Simulation summary

Compound & Space group & Case & observed & Theory & Remark & Result \\
\hline
Ba$_2$Bi$_2$O$_5$ & P2$_1$/c, no. 14 & $\mathrm{Ni_{Bi}}$ & - & r2SCAN with HSE06 band edges & - & trap level E$_t$ − E$_v$ (-1/-2) 2.57 eV; trap depth E$_c$ − E$_t$ (-1/-2) 0.37 eV \\
HfZr$_4$Se$_{10}$ & P$\bar{3}$m1, no. 164 & +3% uniaxial strain along [11-20] & - & TM & - & calculated band gap 0.41 eV \\
SrCaGe$_2$N$_4$ & I$\bar{4}$, no. 82 & - & - & DFT (r2SCAN) & - & maximum Pockels coefficient r$_{max}$ 3.27 pm/V; maximum n³r 40.9 pm/V; largest electro-optic n³r normalised to the permittivity along the field 2.48 pm/V \\
P-doped NiGe(101)/Ge(111) interface (P on Ge site) & - & 1.79×10¹⁴ per cm² & - & hybrid DFT (HSE06) & the reference site may not be converged; an idealized interface; the same calculation in r2SCAN failed its lab check & interface segregation energy E$_{seg}$ with respect to bulk Ge -1.29 eV; energy of segregation to the interface from within NiGe -0.23 eV; solute partitioning energy from germanium into NiGe -1.06 eV \\
(10$\bar{1}$0) MgCdZnS$_3$ surface & P6$_3$mc, no. 186 & 3.4 Å film & - & DFT (r2SCAN) & - & calculated min. direct gap 1.823 eV \\
MgMnTi$_2$O$_6$ & R3, no. 146 & - & - & r2SCAN+U & - & magnetic moment 0.00 μB per atom \\
Ag$_2$IrF$_7$ & C2/c, no. 15 & - & - & DFT (r2SCAN) & - & energy above the hull (EAH) 70 meV/atom; cohesive energy E$_c$ 3.35 eV atom⁻¹; calculated density 6.49 g/cm^3; formation enthalpy with spin-orbit coupling -1.469 eV atom⁻¹ \\
EuGa$_2$Si$_2$O$_8$ & P$\bar{3}$, no. 147 & - & - & hybrid DFT (HSE06) & - & calculated band gap 2.15 eV \\
film of PrScO$_3$(001) on PbS(110) & - & - & - & r2SCAN+rVV10 & - & work of separation 1.12 J/m^2; shortest interatomic distance across the interface 2.29 Å; interface dipole -0.24 eV \\
melt-quenched amorphous Ge$_{15}$P$_{12}$Se$_{73}$ & - & - & - & r2SCAN+rVV10 & a learned potential made the glass & isochoric specific heat capacity from harmonic phonons at 100 K 0.225 J/(g K); isochoric specific heat capacity from harmonic phonons at 150 K 0.272 J/(g K); isochoric specific heat capacity from harmonic phonons at 200 K 0.298 J/(g K); isochoric specific heat capacity from harmonic phonons at 250 K 0.313 J/(g K); isochoric specific heat capacity from harmonic phonons at 300 K 0.322 J/(g K); isochoric specific heat capacity from harmonic phonons at 400 K 0.331 J/(g K) \\
HoPdGa & Pnma, no. 62 & - & - & DFT (r2SCAN) & - & C11 132 GPa; C12 70.7 GPa; C13 86.2 GPa; C22 179 GPa; C23 97.2 GPa; C33 160 GPa \\
Ni$_3$Pt$_4$Cu & P4/mmm, no. 123 & at 5 GPa & - & PBEsol+DMFT & - & maximum dynamically screened moment of a d shell in the paramagnetic state 0.318 Bohr magnetons; maximum instantaneous local moment of a d shell 1.059 Bohr magnetons; quasiparticle mass enhancement 1.503 \\
Zr$_2$Ni$_3$AuAl$_2$ & P3m1, no. 156 & - & - & DFT (r2SCAN) & - & Zr 4d PDOS at E$_F$ (states/eV/Zr atom) 0.46; Ni 3d PDOS at E$_F$ (states/eV/Ni atom) 0.21; Au 5d PDOS at E$_F$ (states/eV/Au atom) 0.047; Al 3p PDOS at E$_F$ (states/eV/Al atom) 0.20 \\
CuV$_2$S$_4$ & F$\bar{4}$3m, no. 216 & - & - & DFT (r2SCAN) & - & formation enthalpy -1.00 eV atom⁻¹ \\
Sr & R$\bar{3}$m, no. 166 & - & - & DFT (r2SCAN) & - & real part of the dielectric function at 633 nm -7.2; absorptive part ε$_2$ of the complex permittivity for 633 nm light 9.0 \\
Zr$_2$NiAu$_3$Al$_2$ & P3m1, no. 156 & - & - & DFT (r2SCAN) & - & lightness (L*) 75; a* value -2; color parameter b* -2; chroma C* 2 \\
LaPdCuZn & R3m & -3.6% biaxial strain in the (11-20) plane, other dimensions held & - & DFT-PBEsol & doubtful: two programs disagree under PBEsol & strain energy 31.14 meV/atom \\
zinc-blende BeTe & - & - & BeTe (F-43m): C11 = 89 GPa (film, Raman frequencies of folded acoustic phonons) & BLYP & - & aggregate shear modulus 39.4 GPa; E (polycrystalline average) 93.9 GPa; ν$_{iso}$ 0.192; elastic stiffness constant C$_{11}$ 91.0 GPa; elastic stiffness constant C$_{12}$ 30.7 GPa; elastic stiffness constant C$_{13}$ 30.7 GPa \\
C$_7$H$_6$BrCl & Pna2$_1$, no. 33 & - & - & r2SCAN+rVV10 & - & energy above the hull (EAH) 147 meV/atom; cohesive energy E$_c$ 4.78 eV atom⁻¹; calculated density 1.90 g/cm^3 \\
Ta$_3$Nb$_4$ & I4/mmm, no. 139 & -0.8% biaxial strain in the (001) plane & - & DFT (r2SCAN) & - & softest optical mode frequency at q = 0 (negative if unstable) 37.61 cm^-1 \\
YCo2AlC & Cmcm & - & - & DFT (r2SCAN) & - & unscreened Drude plasma frequency ħω_p 3.20 eV; minimum Drude plasma frequency over polarization directions 2.81 eV; lowest-energy plasmon 16.82 eV; solar absorptance at zero transmittance 47 %; visible transmittance T$_{vis}$ at a film thickness of 10 nm 25 %; width of the photon-energy range with hyperbolic dispersion 0.00 eV \\
Ca$_2$SiO$_4$ & Fddd, no. 70 & - & - & hybrid DFT (HSE06) & - & conduction-band effective mass 0.46 m_0 \\
W$_4$Pt$_5$Cu & P4/mmm, no. 123 & - & - & DFT (r2SCAN) & - & average Bader charge of W 0.88 e; average Bader charge of Pt -0.76 e; average Bader charge of Cu 0.29 e \\
FeNi$_6$Al$_3$ & P2$_1$/m, no. 11 & - & - & DFT (r2SCAN) & - & d$_{NN}$(Fe–Ni) 2.38 Å; d$_{NN}$(Ni–Al) 2.41 Å; NN Ni–Ni separation 2.48 Å \\